Na4ReO4N in I4
functional: DFT-r2SCAN
V/N: 12.5 Å³/atom

chalcopyrite-type ZnSiP2
functional: DFT-PBE
V/N: 19.3 Å³/atom

NaTlO2 in R-3m, biaxially strained by -2% in the (0001) plane
functional: PBEsol+D3(BJ)
V/N: 12.9 Å³/atom

ScTi3Be2Si4 in Cm
functional: DFT-PBEsol
V/N: 13.7 Å³/atom

LaLuSe3 in Pnma
functional: r2SCAN+rVV10
V/N: 26.0 Å³/atom

Cu3Au-type NbIr3
functional: PET-OMAD-S (machine-learned potential)
V/N: 14.6 Å³/atom
experimental value: volume = 14.72 Å³/atom (diffraction)

MoIBr2 in Cmcm
functional: DFT-HSE06
V/N: 39.5 Å³/atom

MnAsO4 in Cmcm
functional: DFT-r2SCAN
V/N: 11.6 Å³/atom
experimental value: MnAsO4 (P21/c): volume = 11.89 Å³/atom (293 K, diffraction)

CsCl-type RuSi in Pm-3m
functional: DFT-r2SCAN
V/N: 12.3 Å³/atom

BaRh2P2 in I4/mmm
functional: DFT-r2SCAN
V/N: 19.8 Å³/atom

SrAlSiN3 in Cc
functional: r2SCAN+rVV10
V/N: 12.2 Å³/atom

ZrTaCN in P3m1
functional: DFT-PBEsol
V/N: 11.4 Å³/atom

HAlO2 in Pmn21, +1.5% biaxial strain in the (001) plane
functional: MACE-MPA-0 (machine-learned potential)
V/N: 7.5 Å³/atom
experimental value: unstrained HAlO2 (Pmn21): volume = 7.05 Å³/atom (diffraction)

Y4O4S3 in Amm2
functional: DFT-r2SCAN
V/N: 16.9 Å³/atom

fcc Li
functional: PET-OMAD-S (machine-learned potential)
V/N: 20.2 Å³/atom
experimental value: volume = 21.35 Å³/atom (diffraction)

wurtzite InP in P63mc
functional: AM05
V/N: 25.3 Å³/atom
experimental value: InP (F-43m): volume = 25.27 Å³/atom (diffraction)

NpNiB4 in I4/mmm
functional: DFT-r2SCAN
V/N: 10.1 Å³/atom

Ruddlesden-Popper Ba2SnO4 in I4/mmm, at p = 4.5 GPa
functional: DFT-PBEsol
V/N: 15.6 Å³/atom
experimental value: Ba2SnO4 (I4/mmm) at ambient pressure: volume = 16.17 Å³/atom (diffraction)

Cu3VO4 in I-42m
functional: r2SCAN+U
V/N: 11.5 Å³/atom

NbIn8S in P-3m1
functional: DFT-r2SCAN
V/N: 24.7 Å³/atom

KMgSb in P4/nmm
functional: DFT-r2SCAN
V/N: 31.9 Å³/atom
experimental value: volume = 31.65 Å³/atom (diffraction)

Cs2PdSb2 in Cmcm
functional: r2SCAN+rVV10
V/N: 38.4 Å³/atom

Hf2MgB6 in R-3m
functional: PET-OMAD-S (machine-learned potential)
V/N: 9.7 Å³/atom

Mg2SiO4 in Fd-3m, +0.8% uniaxial strain along [001]
functional: DFT-PBEsol
V/N: 9.4 Å³/atom
experimental value: unstrained Mg2SiO4 (Fd-3m): volume = 9.36 Å³/atom (diffraction)